At the GGA-PBEsol level, In2CrN3 in C2/m shows a magnetic moment of 0.0 μB/atom.

According to r²SCAN, AlSc2YN in P4/mmm has a states at the Fermi level of 0.47 per eV per atom.

Experimentally, unstrained BeO (P63mc) has a volume of 6.90 Å³/atom (diffraction). According to r²SCAN, zinc-blende beryllia (+1% biaxial strain in the (110) plane) has a volume of 7 Å³/atom.

According to r²SCAN, yttrium dodecaboride (YB12) in Fm-3m (on the lattice of UB12) has a density of states within about 0.4 eV of the Fermi level of 0.072 states/eV per atom.

According to r²SCAN, CoAlCr4S8 in F-43m has a distance to the next valence band of its spin of 0.43 eV.

According to r²SCAN, Zn4NbTi5 in P4/mmm has a shear modulus of 41.7 GPa, a Young's modulus of 112 GPa, a Poisson ratio of 0.34, a density of 6.20 g/cm³, a hydrostatic bulk modulus of 115 GPa and a universal anisotropy index of 6.1.

At the r2SCAN+rVV10 level, PaLiBr6 in C2/m shows an energy above hull of 0.0 meV/atom, a cohesive energy of 3.79 eV/atom, a density of 4.76 g/cm³ and a formation energy with spin-orbit coupling of -1.632 eV/atom.

At the r²SCAN level, Sc2AgGe2 in P4/mbm shows a wavelength (dip in reflectance) of 400 nm and a reflectance (dip in reflectance) of 39 %.

According to r²SCAN, CaNbIr in P4/nmm (remark: metallic, and in good metals electrons carry most of the heat) has a bulk over shear modulus of 2.51, a longitudinal sound speed of 4.19 km/s, a transverse sound speed of 2.14 km/s, a mean sound speed of 2.39 km/s, a Debye temperature of 249 K and a minimum lattice thermal conductivity of 0.58 W/(m K).

According to HSEsol, TiNb7 in I4/mmm has an elastic Debye temperature of 219.0 K.

According to r²SCAN, Rh7B3 in P63mc has a reflectance (450 nm) of 56 %, a reflectance (550 nm) of 63 %, a reflectance (633 nm) of 67 % and a reflectance (650 nm) of 68 %.

As measured, Zn3P2S8 (P-4n2) has a band gap of 3.12 eV (optical). At the HSE06+D3 level, Zn3P2S8 in P-4n2 shows a calculated band gap of 3.4 eV.

According to r²SCAN, 4H-carborundum in P63mc has a thermal pressure at 300 K (a) of 1.7 MPa/K, a thermal pressure at 300 K (b) of 1.7 MPa/K and a thermal pressure at 300 K (c) of 1.6 MPa/K.

According to r²SCAN, InAuGeS3 in Cmcm has an electrons per atom (filled shells, Au 5d) of 9.5, a band centre from the valence band top (filled shells, Au 5d) of -3.94 eV, an electrons per atom (filled shells, In 5s) of 0.9, a band centre from the valence band top (filled shells, In 5s) of -6.68 eV, an electrons per atom (filled shells, In 5p) of 1.6 and an electrons per atom (filled shells, Ge 4s) of 1.8.

At the r²SCAN level, InScLu in P63/mmc shows a plasma frequency of 3.03 eV, a rms Fermi velocity of 3.06 ×10⁵ m/s, a resistivity times mean free path of 18.4 ×10⁻¹⁶ Ω m², a lowest plasma frequency of 2.76 eV, a highest plasma frequency of 3.50 eV and a resistivity times mean free path along best axis of 13.9 ×10⁻¹⁶ Ω m².

At the HSE06 level, the neutral Mo vacancy (VMo) (site 5 of 7) in Mo13Nb3 in Amm2 (32-atom cell, Mo-rich) (remark: doubtful: it includes the strain energy of another functional's geometry) shows a formation energy of 3.9 eV.